tetragonal Li2OsO4 (space group I4_1md, #109) / r2SCAN meta-GGA / E_form -1.59 eV atom⁻¹
orthorhombic LuScAl2O6 (space group Pmc2_1, #26) / r2SCAN meta-GGA / net magnetization 0.00 Bohr magnetons per atom
antifluorite K2Te, at 3 GPa / GW (G0W0 from PBE) / calculated direct band gap 4.238 eV
tetragonal Al4SbAs2P (space group P-42m, #111) / PET-OMAD-S+D3(BJ) (machine-learned potential) / E_form -0.28 eV atom⁻¹
fluorite-type AuIn2, at 8 GPa / r2SCAN meta-GGA / DOS near EF (about ±0.2 eV) 0.275 states/eV per atom / average vF 13.37 10⁵ m/s / direction-averaged Drude plasma frequency 8.002 eV / direction-averaged ρλ 11.23 10⁻¹⁶ Ω m²
Au2BiP2 (space group Cmcm) / r2SCAN meta-GGA / atomic volume 21.1 Å^3/atom
B2 MgAg (space group Pm-3m, #221), +4.5% biaxial strain in the (001) plane / r2SCAN meta-GGA (remark: doubtful: the k-mesh, or the interpolation on it, may be too coarse) / atomic volume 18.8 Å^3/atom [experiment: unstrained MgAg (Pm-3m): volume 17.64 Å³/atom (diffraction)]
SrLaCoO4 (space group I4mm) / r2SCAN meta-GGA / E_form -2.71 eV atom⁻¹
rhombohedral Sb3AsO6 (space group R-3m, #166) / an optimally tuned hybrid (PBE-based) / tuned short-range Hartree–Fock exchange fraction 38.7 % / position variance ⟨r²⟩ − ⟨r⟩² of the tuning Wannier function 3.27 Å²
In2Al3F15 (space group P-6m2) / r2SCAN meta-GGA / mass per unit volume 2.72 g/cm3 / energy relative to the most stable decomposition products 92 meV atom⁻¹ / atomisation energy per atom 4.79 eV atom⁻¹
cubic TaC / DFT (PBEsol) (remark: without LO-TO splitting) / highest-frequency Γ mode without LO–TO splitting 566 cm-1
tetragonal La2PTe (space group P4/mmm, #123) / HSE06 hybrid DFT / calculated bandgap energy 0.00 eV